At the PET-OMAD-S (machine-learned potential) level, barium strontium cadmium arsenide (BaSrCd₄As₄) (space group C2/m) shows a transverse acoustic velocity vT in polycrystalline form of 2.098 km s⁻¹ and a ΘD (elastic) of 234.6 K.
According to PET-OMAD-S (machine-learned potential), ordered Cd₀.₅Hg₀.₅S (space group P4̄m2) has a transverse acoustic velocity vT in polycrystalline form of 1.586 km s⁻¹ and a ΘD (elastic) of 182.3 K.
According to PET-OMAD-S (machine-learned potential), Nb2MoB6 (space group R-3m) has a transverse acoustic velocity vT in polycrystalline form of 4.944 km s⁻¹ and a ΘD (elastic) of 784.8 K.
According to DFT (PBEsol), ordered ZnS₀.₅Se₀.₅ (space group P3m1) (-0.5% biaxial strain in the (0001) plane) has a transverse acoustic velocity vT in polycrystalline form of 2.507 km s⁻¹ and a ΘD (elastic) of 305.0 K.
At the PET-OMAD-S (machine-learned potential) level, Zr3TiO8 (space group C222) shows a transverse acoustic velocity vT in polycrystalline form of 2.797 km s⁻¹ and a ΘD (elastic) of 396.8 K.
At the PET-OMAD-S (machine-learned potential) level, tantalum niobium boride (Ta₂NbB₆) (space group R3̄m) shows a transverse acoustic velocity vT in polycrystalline form of 4.196 km s⁻¹ and a ΘD (elastic) of 662.6 K.
According to PET-OMAD-S (machine-learned potential), ordered Mg₀.₂₅Zn₀.₇₅Se (space group P4̄3m) has a transverse acoustic velocity vT in polycrystalline form of 2.215 km s⁻¹ and a ΘD (elastic) of 258.6 K.
According to DFT (PBEsol), hafnium scandium nitride (HfSc₃N₄) (space group Pm3̄m) has a transverse acoustic velocity vT in polycrystalline form of 5.176 km s⁻¹ and a ΘD (elastic) of 760.9 K.
At the DFT (PBEsol) level, YAlN2 (space group P3m1) (+2% biaxial strain in the (0001) plane) shows a transverse acoustic velocity vT in polycrystalline form of 3.242 km s⁻¹ and a ΘD (elastic) of 446.8 K.
According to DFT (PBEsol), ordered Rb₀.₅K₀.₅F (space group P4/mmm) has a transverse acoustic velocity vT in polycrystalline form of 2.202 km s⁻¹ and a ΘD (elastic) of 267.3 K.
At the DFT (PBEsol) level, ordered Zn₀.₇₅Cd₀.₂₅Te (space group P4̄3m) shows a transverse acoustic velocity vT in polycrystalline form of 1.877 km s⁻¹ and a ΘD (elastic) of 202.6 K.
At the DFT (PBEsol) level, LaKC₂O₆ (space group Cm) shows a transverse acoustic velocity vT in polycrystalline form of 2.320 km s⁻¹ and a ΘD (elastic) of 323.9 K.
According to PET-OMAD-S (machine-learned potential), ordered CdSe₀.₇₅S₀.₂₅ (space group P4̄3m) has a transverse acoustic velocity vT in polycrystalline form of 1.629 km s⁻¹ and a ΘD (elastic) of 181.8 K.
At the DFT-LDA level, ordered HgTe₀.₂₅S₀.₇₅ (space group P4̄3m) shows a transverse acoustic velocity vT in polycrystalline form of 1.333 km s⁻¹ and a ΘD (elastic) of 149.8 K.
According to DFT (PBEsol), TiSiC₂ (space group P3m1) (+1% uniaxial strain along [1-100]) has a transverse acoustic velocity vT in polycrystalline form of 4.628 km s⁻¹ and a ΘD (elastic) of 682.4 K.
In the lab, Rb0.5K0.5Cl (alloy, rock salt, Fm-3m) shows a transverse speed of sound of 1.851 km/s (300 K, Hill average from single-crystal constants, resonance) and a Debye temperature of 191 K (300 K, from elastic constants, Hill average from single-crystal constants, resonance). At the DFT (PBEsol) level, ordered Rb₀.₅K₀.₅Cl (space group P4/mmm) shows a transverse acoustic velocity vT in polycrystalline form of 1.920 km s⁻¹ and a ΘD (elastic) of 198.7 K.
At the PET-OMAD-S (machine-learned potential) level, ordered K₂Te₀.₂₅Se₀.₇₅ (space group Pm3̄m) shows a transverse acoustic velocity vT in polycrystalline form of 1.811 km s⁻¹ and a ΘD (elastic) of 178.2 K.
According to AM05, Si3Ge5 (space group P-43m) has a transverse acoustic velocity vT in polycrystalline form of 3.588 km s⁻¹ and a ΘD (elastic) of 422.0 K.
According to DFT (PBE), lutetium titanium hydride (Lu₃TiH₈) (space group Pm3̄m) has a transverse acoustic velocity vT in polycrystalline form of 2.766 km s⁻¹ and a ΘD (elastic) of 429.4 K.
According to PET-OMAD-S (machine-learned potential), Zn3HgSe4 (space group P-43m) has a transverse acoustic velocity vT in polycrystalline form of 1.974 km s⁻¹ and a ΘD (elastic) of 228.6 K.
According to DFT (PBEsol), B₂AsN (space group P4̄m2) has a transverse acoustic velocity vT in polycrystalline form of 6.012 km s⁻¹ and a ΘD (elastic) of 931.5 K.
According to DFT (PBEsol), Al2PSb (space group P-4m2) has a transverse acoustic velocity vT in polycrystalline form of 3.195 km s⁻¹ and a ΘD (elastic) of 364.3 K.
At the PET-OMAD-S (machine-learned potential) level, TaNb3Ru4Sb4 (space group P-43m) shows a transverse acoustic velocity vT in polycrystalline form of 2.491 km s⁻¹ and a ΘD (elastic) of 311.5 K.
At the DFT (PBEsol) level, ordered Zn₀.₇₅Cd₀.₂₅S (space group P4̄3m) shows a transverse acoustic velocity vT in polycrystalline form of 2.532 km s⁻¹ and a ΘD (elastic) of 309.1 K.
Experimentally, unstrained GaAs (F-43m) has a transverse speed of sound of 3.35 km/s (single crystal, 300 K, piezoelectrically active shear mode) and a Debye temperature of 350 K. At the DFT (PBEsol) level, zinc-blende GaAs (space group F-43m) (-1% biaxial strain in the (001) plane) shows a transverse acoustic velocity vT in polycrystalline form of 2.847 km s⁻¹ and a ΘD (elastic) of 333.7 K.
In experiments on ZnS (F-43m), the transverse speed of sound is 2.776 km/s (295 K, Voigt-Reuss-Hill average of measured elastic constants). In experiments on ZnS (zincblende, F-43m), the Debye temperature is 300 K (300 K). At the DFT (PBEsol) level, wurtzite ZnS (started as wurtzite) shows a transverse acoustic velocity vT in polycrystalline form of 2.836 km s⁻¹ and a ΘD (elastic) of 352.4 K.
As measured, HAlO2 (Pmn21) has a transverse speed of sound of 6.41 km/s (single crystal, 295 K, Brillouin scattering). According to DFT (PBEsol), HAlO2 (space group Pmn21) has a transverse acoustic velocity vT in polycrystalline form of 6.525 km s⁻¹ and a ΘD (elastic) of 1119 K.
At the PET-OMAD-S (machine-learned potential) level, ordered YAs₀.₂₅P₀.₇₅ (space group Pm3̄m) shows a transverse acoustic velocity vT in polycrystalline form of 3.272 km s⁻¹ and a ΘD (elastic) of 382.1 K.
According to DFT (PBEsol), α-BeSO₄ (+2% biaxial strain in the (001) plane) has a transverse acoustic velocity vT in polycrystalline form of 3.657 km s⁻¹ and a ΘD (elastic) of 517.3 K.
According to PET-OMAD-S (machine-learned potential), ordered Hf₀.₇₅Ti₀.₂₅C (space group Pm3̄m) has a transverse acoustic velocity vT in polycrystalline form of 3.765 km s⁻¹ and a ΘD (elastic) of 545.9 K.
At the DFT (PBEsol) level, ordered Cd₀.₂₅Hg₀.₇₅Se (space group P4̄3m) shows a transverse acoustic velocity vT in polycrystalline form of 1.386 km s⁻¹ and a ΘD (elastic) of 151.9 K.
At the DFT (PBEsol) level, sodium platinum hydride (Na₂PtH₄) (space group I4/mmm) (+2% biaxial strain in the (001) plane) shows a transverse acoustic velocity vT in polycrystalline form of 1.688 km s⁻¹ and a ΘD (elastic) of 236.6 K.